Computed values

Compound  Space group  System  Theory  Remark  Result  measured
C4Cl3CoO4Ge  R3  at 2 GPa  rVV10  -  volume 17.0 Å³ per atom  -
BaPt2Sb2  P4/nmm  -  r²SCAN  -  Fermi-level density of states 0.55 per eV per atom  -
Al2GeTe  I-42d  -  AFQMC on cohesion (with the RPA's size correction)  -  auxiliary-field QMC cohesive energy E_coh 3.677 eV/atom; fraction of the cohesive energy due to electron correlation 41 %  -
C11H12ClFN2O2  P-1  -  r2SCAN+rVV10  -  hole mass 12° off [1−10] 3.0 mₑ; hole mass 17° off [10−1] 15 mₑ  -
YSeS  Pmmm  1 + 1 superlattice  MACE-MPA-0 (machine-learned potential)  -  volume 24.2 Å³ per atom  -
Cu6Au5Si  Immm  -  r²SCAN  -  mean interband contribution to Im ε between 800 and 2500 nm 48.1; mean absorption cross section per unit volume of a small sphere in water at wavelengths from 700 to 1350 nm 2.4 μm² per μm³; mean absorption cross section per unit volume of a small sphere in water at wavelengths from 400 to 700 nm 24.9 μm² per μm³  -
Al2FeMn  P4/mmm  +1% biaxial strain in the (100) plane  MACE-MPA-0 (machine-learned potential)  -  volume 12.6 Å³ per atom  -
Ru4BaB4  P4_2/n  -  r²SCAN  -  Fermi-level density of states 0.73 per eV per atom  -
ordered In0.5Al0.5P  P-4m2  Si_Al defect, in the growth that favours it most  r2SCAN with HSE06 band edges  further charges may be stable  formation energy for EF in the middle of the band gap 0.28 eV  -
AgGeSbO5  C2/c  V_Ag defect  r2SCAN with HSE06 band edges  further charges may be stable  E_ZPL (electron capture, initial charge 0) 1.06 eV; reorganisation energy λ for electron capture by a centre of charge 0 0.71 eV; ⟨ħω⟩ (e⁻ capture, initial q = 0) 57 meV; S (Huang–Rhys, lower bound) for e⁻ capture at q = 0 12.4; configuration-coordinate crossing-point barrier for electron capture by the 0 charge state 0.04 eV  -
ZrCu2In  Fm-3m  -  PET-OMAD-S (machine-learned potential)  -  volume 15.9 Å³ per atom  volume = 16.15 Å³/atom (diffraction)
B-tantalum pentoxide  -  Fe_Ta defect  HSE06  further charges may be stable  zero-phonon transition energy for hole capture by the q = -3 defect 3.67 eV; Franck–Condon shift for hole capture at charge -3 0.86 eV; mean phonon energy ħω for hole capture at q = -3 92 meV; lower-bound Huang-Rhys factor for capture of a hole by the defect with charge -3 9.4; classical barrier ΔEb for non-radiative hole capture in the -3 charge state 2.30 eV; luminescence band maximum for radiative capture of a hole by the defect with charge -3 2.81 eV  -
Cu3Zr4  I4/mmm  -  r²SCAN  -  volume 18.2 Å³ per atom  -
NH5VSe2O7  P21/m  -  r2SCAN+U shifted to the HSE06 gap  -  refractive index (589 nm, 45° from c) 1.80; nb(589 nm) 1.90; real part of the refractive index at 589 nm with the electric field 37° off the a axis 1.94  -
CoMn3Ti4  Pmmm  -  r2SCAN + spin-orbit coupling  -  local orbital moment on Co for spin quantisation along the c axis 0.043 Bohr magnetons  -
Mo0.25Mn0.75O2  P4_2/mnm  random solid solution  r2SCAN+U  -  volume 10.1 Å³ per atom  -